DFT results

Sn₄AgMg₅ in P4/mmm was studied in r2SCAN-L (remark: doubtful: it includes the strain energy of another functional's geometry), where its formation energy per atom equals -0.1 eV atom⁻¹.
Within r2SCAN+rVV10, AuYTe₂ in R3m is found to have a formation energy per atom of -1.0 eV atom⁻¹.
NaY2S3 in P63/mmc was studied in r²SCAN, where its formation energy per atom equals -2.1 eV atom⁻¹.
SnLi₂GeTe₄ in Fmm2 was studied in r²SCAN, where its formation energy per atom equals -0.5 eV atom⁻¹.
Within r²SCAN, PdCuTe in Pnma is found to have a formation energy per atom of -0.2 eV atom⁻¹.
CrGd₂BaO₅ in Immm was studied in r2SCAN+U, where its formation energy per atom equals -3.1 eV atom⁻¹.
PrGaO3 in Pnma was studied in r2SCAN+rVV10, where its formation energy per atom equals -3.0 eV atom⁻¹.
Within r2SCAN+U, VZn₂O₄ in P4₁22 is found to have a formation energy per atom of -2.0 eV atom⁻¹.
Within r²SCAN, Ag3GaAl3 in P63/m is found to have a formation energy per atom of 0.1 eV atom⁻¹.
Ga₃In₅S₈ in P3m1 was studied in rev-vdW-DF2, where its formation energy per atom equals -0.6 eV atom⁻¹.
Within rVV10, RuF2I2 in Cmmm (remark: not the ground state) is found to have a formation energy per atom of -1.2 eV atom⁻¹.
CuY₃O₅ in Pbam was studied in r²SCAN, where its formation energy per atom equals -3.2 eV atom⁻¹.
Within HSE06, GeSi₃C₃Sn in R3m is found to have a formation energy per atom of 0.4 eV atom⁻¹.
FrNbF6 in P42/mcm was studied in r²SCAN, where its formation energy per atom equals -3.4 eV atom⁻¹.
Experimentally, SnAg8Se6 (Pmn21) has a formation enthalpy of -320 kJ/mol (from the EMF of concentration cells). beta-SnAg₈Se₆ was studied in SCAN (remark: it relaxed far from the starting structure), where its formation energy per atom equals -0.2 eV atom⁻¹.
Within PBEsol, SrBa₃SSe₃ in Pmmm is found to have a formation energy per atom of -2.1 eV atom⁻¹.